Calculated properties

Na(110)–VC(110) interface by r²SCAN+rVV10 => metal–substrate distance 1.96 Å
Li2ZnGeO4 [Pc], at 300 K by r2SCAN => median free path ℓ of the phonons that carry heat 110 nm, median group velocity v$_g$ of the heat carriers 3.1 km/s, median relaxation time τ of the heat carriers 29 ps
Cr$_3$Mn$_3$In$_2$ [P$\bar{4}$m2, #115] by r2SCAN => theoretical density 6.86 g/cm3, ΔE vs. competing phases 45 meV per atom, crystal binding energy relative to isolated atoms 3.10 eV per atom, DOS at the Fermi level 0.44 per eV per atom
CsCaYBr$_6$ [P$\bar{3}$1c, #163] by r²SCAN+rVV10 shifted to the HSE06 gap => absorption threshold for vertical transitions at α = 1 μm⁻¹ 5.91 eV, computed absorption onset relative to the band gap 0.02 eV, absorption threshold for vertical transitions at α = 10 μm⁻¹ 5.97 eV, direct optical absorption coefficient α at λ = 589 nm 0.00 per μm, limiting efficiency of a 0.5-micrometre-thick solar cell based on the direct absorption spectrum 0.0 %
SrTeSe$_2$ [Pm, #6], V$_\text{Se}$, 2c site (-0.01, 0.25, 0.65), most favorable growth conditions for this defect by r²SCAN+rVV10 with HSE06 band edges (remark: further charges may be stable) => formation energy for E$_F$ in the middle of the band gap 1.14 eV
(11$\bar{2}$0)-oriented Na$_2$ZrTeO$_6$ surface [R$\bar{3}$, #148], 11.1 Å thick by HSE06 => surface ionization potential 7.6 eV
PrAlGe [I4$_1$md, #109] by r2SCAN => volume per atom 23 Å3/atom; vs experiment: volume 22.07 Å³/atom (diffraction)
Cs$_2$PbO$_2$ [P$\bar{1}$, #2] by r²SCAN+rVV10 => electron effective mass m* 0.79 mₑ
Nb$_{16}$Co$_{16}$GaGe$_{15}$ [P$\bar{4}$2m, #111] by PBEsol => volume per atom 15 Å3/atom
PtPb$_4$/AlGaAs$_2$(001) contact by r2SCAN => interfacial energy γ 0.68 J/m²
Cs$_2$LiAlF$_6$ [P$\bar{3}$m1, #164] by HSE06 (remark: doubtful: it includes the strain energy of another functional's geometry) => E$_{form}$ -3.3 eV per atom
WMo$_2$Se$_6$ [P$\bar{6}$m2, #187] by GFN1-xTB (tight binding) (remark: doubtful: it relaxed to a cell whose proportions differ from the given one's by over 8%) => volume per atom 20 Å3/atom